DFT results

Within r2SCAN+rVV10, Y₄GeSb₂Se (space group #10) is found to have a mean Bader atomic volume of yttrium of 16.5 Å3, a mean Bader atomic volume of germanium of 35.9 Å3, a mean Bader atomic volume of antimony of 40.5 Å3 and a mean Bader atomic volume of selenium of 33.5 Å3. Zn(OH)F (space group Pnma) was studied in r2SCAN, where its volume per atom equals 9.3 Å^3/atom. When Zn(OH)F (Pnma) is measured, the volume is 9.38 Å³/atom (diffraction). Within r2SCAN, Mn₂CoIr (space group #119) is found to have an intensity reflection coefficient at 450 nm of 59 %, an intensity reflection coefficient at 550 nm of 54 %, an intensity reflection coefficient at 633 nm of 57 % and an intensity reflection coefficient at 650 nm of 59 %. Within HSE06, the 3d5/2 core orbital of ruthenium in löllingite-type ruthenium diarsenide is found to have a binding energy below the valence band edge of 277.85 eV. Within PET-OMat-S (machine-learned potential), La₄Zn₃Ga (space group #166) is found to have a bulk modulus B_0 of 45 GPa. Within r2SCAN, Ca₄PdO₆ (space group #167) is found to have a bulk modulus B_0 of 120 GPa. Within BLYP, LaRh (space group #63) is found to have a volume per atom of 25.5 Å^3/atom. Within r2SCAN with spin–orbit coupling, Ca2AgTaO6 (space group P21/m) (remark: The undoped crystal's own electrons and holes change the coefficient by 10 μV/K or more up to 10¹⁸ per cm³ at 600 K and up to 10¹⁹ at 900 K, and the second set's often at heavier doping and lower temperature too. Those values, of which some even have their sign reversed, hang on the gap, and on giving electrons and holes the same relaxation time. r2SCAN usually makes a gap too narrow. HSE06 gives these bands a gap of 1.67 eV) is found to have a carrier concentration n = p in the undoped material at 600 K of 1.5e+17 cm⁻³ and a carrier concentration n = p in the undoped material at 900 K of 4.6e+18 cm⁻³. Within r2SCAN+rVV10 with HSE06 band edges, Mg_Al in CdAl₄Sb₄S (space group #160) (3a site (0, 0, 0.39), most favorable growth conditions for the defect) (remark: further charges may be stable) is found to have a ΔH_f (E_F = E_VBM + E_g/2) of 1.31 eV. Within HSE12, Zr₃CoNi₂Al₃ (space group #189) is found to have a calculated band-gap energy of 0.00 eV. (NO₂)₇Sb₈(PO₂)F₄₈ (space group #71) was studied in optB86b-vdW, where its net magnetization equals 0.00 μB/atom. Within HISS+SOC, CaAl₃Au₄ (space group #123) is found to have a volume per atom of 17.6 Å^3/atom.